Computed values

Q: What does HSE06 give for NbPt2Co in P4/mmm, no. 123?
A: The density of states within about 0.2 eV of the Fermi energy is 0.266 states/eV per atom, the average electron speed at the Fermi level is 3.906 10⁵ m/s, the isotropic shear modulus μ (Hill approximation) is 135.1 GPa, the VRH Young's modulus is 348.6 GPa, the single-crystal elastic constant C11 is 409.9 GPa and the single-crystal elastic constant C12 is 217.5 GPa.

Q: What does r²SCAN give for Na2BaSnO4 in I-42m?
A: The effective mass of electrons in the (001) plane is 0.44 m_0 and the electron effective mass along [001] is 0.38 m_0.

Q: What does HSE06 give for GeSe2 in I-42d, no. 122 (+1.6% biaxial strain parallel to (001))?
A: The calculated E_g^dir is 2.818 eV, the m_h* (harmonic average over directions) is 0.533 m_0, the elastic strain energy is 0.722 meV atom⁻¹ and the average in-plane stress (σ_xx + σ_yy)/2 (tensile > 0) is 0.254 GPa.
In experiments on unstrained GeSe2 (P21/c), the band gap is 2.5 eV (crystalline).

Task: estimate the r²SCAN result for Ac2Zr2O7 in Fd-3m, no. 227 (at T = 300 K).
Answer: median free path ℓ of the phonons that carry heat 26 nm, v_median of heat-carrying phonons 2.7 km s⁻¹ and median lifetime of the phonons responsible for heat conduction 7.4 ps

Task: estimate the r²SCAN result for Ti2Ni in I4/mcm, no. 140.
Answer: closest Ni–Ni contact distance 2.48 Å and minimum titanium–nickel bond distance d_min 2.57 Å

Task: estimate the GW (G₀W₀@r2SCAN) result for ordered Sr0.75Ca0.25S in Cmmm, no. 65.
Answer: calculated minimum direct band gap 4.38 eV, quasiparticle residue at the top of the valence band 0.78, quasiparticle weight at the conduction band minimum 0.83, calculated SOC-corrected band gap 4.35 eV and calculated smallest same-k valence-to-conduction gap with SOC 4.35 eV

Task: estimate the r²SCAN result for CdHgZn2Te4 in P-4m2.
Answer: lowest zone-centre optic mode frequency (negative when imaginary) 26.07 1/cm

Task: estimate the HSE06 result for Cu3Mo2O9 in P-1, no. 2.
Answer: highest magnetic moment on any atom 0.75 μB, J_s 0.00 T and energy of the lowest non-ferromagnetic order relative to the ferromagnetic state -3 meV per magnetic atom
As measured, Cu3Mo2O9 (monoclinic P2_1/m, P21/m) has an ordered moment of 0.57 μB (for Cu, 1.6 K, neutron powder diffraction).

Task: estimate the r²SCAN result for Y6SbP2S3 in C2/m, no. 12.
Answer: average atomic basin volume of yttrium from Bader analysis 15.6 Å3, average atomic basin volume of antimony from Bader analysis 37.2 Å3, average atomic basin volume of phosphorus from Bader analysis 30.8 Å3 and average atomic basin volume of sulfur from Bader analysis 28.9 Å3

Q: What does r2SCAN+U give for AgMn3(BO3)4 in R32, no. 155?
A: The mean atoms-in-molecules (AIM) charge on Ag is 0.83 e, the mean atoms-in-molecules (AIM) charge on Mn is 2.02 e, the mean atoms-in-molecules (AIM) charge on B is 2.42 e and the mean atoms-in-molecules (AIM) charge on O is -1.38 e.

Task: estimate the MS2 result for CaAl2S4 in P-42m, no. 111.
Answer: formation enthalpy -1.5 eV atom⁻¹

Q: What does HSE06 give for fluorine incorporated on the oxygen sublattice neighboring an oxygen vacancy (FO–VO) in rutile (TiO2) (remark: sensitive to the host's soft mode)?
A: The metastable E(+/2+) - E_VBM is 3.07 eV and the metastable E_CBM - E(+/2+) is 0.32 eV.

Q: What does r2SCAN+rVV10 give for a CaF2(110) (Fm-3m)/ZnSiN2(010) (Pna21) junction?
A: The interfacial work of separation is 1.11 J/m^2, the d_min (film–substrate) is 1.66 Å and the interface dipole potential is -2.14 eV.

Task: estimate the r²SCAN result for the (110) surface of Si2ON2 in Cmc21 (ending in SiN over O).
Answer: Si surface-atom displacement along the outward normal, referenced to the slab center -0.39 Å and N surface-atom displacement along the outward normal, referenced to the slab center -0.05 Å

Task: estimate the r2SCAN+rVV10 result for BiAsSe3 in P21/m, no. 11.
Answer: energy separation ΔE to the next valence band 0.53 eV

Q: What does r2SCAN+rVV10 give for BaBi2S4 in R-3m, no. 166?
A: The calculated E_g^dir is 1.277 eV.

Task: estimate the r2SCAN+D3(BJ) result for C10H10Br2CdN6O2 in P-1 (on the lattice of C10H10Cl2CdN6O2) (remark: doubtful).
Answer: m_h* (harmonic average over directions) 1.220 m_0

Q: What does r²SCAN give for La8RhZn2 in C2/m, no. 12?
A: The V/N is 30 A^3/atom.

Q: What does r2SCAN+rVV10 give for Fe3Zn in R-3m, no. 166?
A: The density of states within about 0.4 eV of the Fermi energy is 0.682 states/eV per atom, the degree of spin polarisation around E_F is -68.80 % and the maximum atom-resolved spin moment is 2.716 μB.

Q: What does r²SCAN give for TiPt9Cu2 in I4/mmm, no. 139 (I4/mmm ordering, 56% unlike pairs)?
A: The density of states within about 0.4 eV of the Fermi energy is 0.832 states/eV per atom and the energy difference ΔE with respect to the P4/mmm ordered configuration is -3.229 meV atom⁻¹.

Task: estimate the HSE06 result for V2Co3Ni in Cmmm, no. 65 (pressurized to 2.5 GPa).
Answer: lowest zone-centre optic mode frequency (negative when imaginary) 109.2 1/cm

Task: estimate the r2SCAN+rVV10 result for Ta2MoTe6 in Cm.
Answer: formation enthalpy -0.4 eV atom⁻¹

Q: What does EAM (force field) give for TaCuAl in Imma (remark: doubtful: it relaxed to a cell whose proportions differ from the given one's by over 8%)?
A: The lowest zone-centre optic mode frequency (negative when imaginary) is -51.36 1/cm.

Task: estimate the r²SCAN result for NbRh3Zn2 in Cmmm, no. 65.
Answer: elastic constant C11 336 GPa, elastic constant C12 120 GPa, elastic constant C13 170 GPa, elastic constant C22 323 GPa, elastic constant C23 181 GPa and elastic constant C33 269 GPa

Q: What does r²SCAN give for Ba2AlNbO6 in Fm-3m (at 300 K)?
A: The upper cut-off frequency enclosing 50% of the integrated spectral thermal conductivity κ(ω) is 75 1/cm and the upper cut-off frequency enclosing 90% of the integrated spectral thermal conductivity κ(ω) is 292 1/cm.

Task: estimate the r²SCAN result for KNp(SO4)2 in P-1, no. 2.
Answer: elastic constant C11 80.6 GPa, elastic constant C12 30.6 GPa, elastic constant C13 48.3 GPa, elastic constant C22 103 GPa, elastic constant C23 33.0 GPa and elastic constant C33 82.3 GPa

Q: What does r2SCAN+rVV10 give for a-(TiO2)0.844(Al2O3)0.156 (remark: a learned potential made the glass)?
A: The mass density (ρ) is 3.783 g/cm3, the elastic modulus (E) is 130.738 GPa, the average cation CN is 5.412, the mean bond length ⟨d⟩ is 1.914 Å and the energy of formation is -3.266 eV atom⁻¹.

Task: estimate the r²SCAN result for VNi2Bi in Cmcm.
Answer: V/N 17 A^3/atom

Q: What does r2SCAN+U give for KMoF4 in P-1, no. 2?
A: The separation of the two highest valence bands in the VBM spin channel is 0.11 eV.

Q: What does r²SCAN give for Pb2TiO(AsO4)2 in C2/c, no. 15?
A: The V/N is 13 A^3/atom.

Task: estimate the r²SCAN result for Pd8Ge2As in C2/m, no. 12.
Answer: absorptive part of the interband relative permittivity at 0.5 eV 50, absorptive part of the interband relative permittivity at 0.75 eV 30, absorptive part of the interband relative permittivity at 1 eV 26, absorptive part of the interband relative permittivity at 1.25 eV 24, absorptive part of the interband relative permittivity at 1.5 eV 22 and absorptive part of the interband relative permittivity at 2 eV 19

Q: What does r²SCAN give for YZn4 in Cmcm?
A: The ε′(633 nm) is -8.7 and the imaginary part of the dielectric function at 633 nm is 7.9.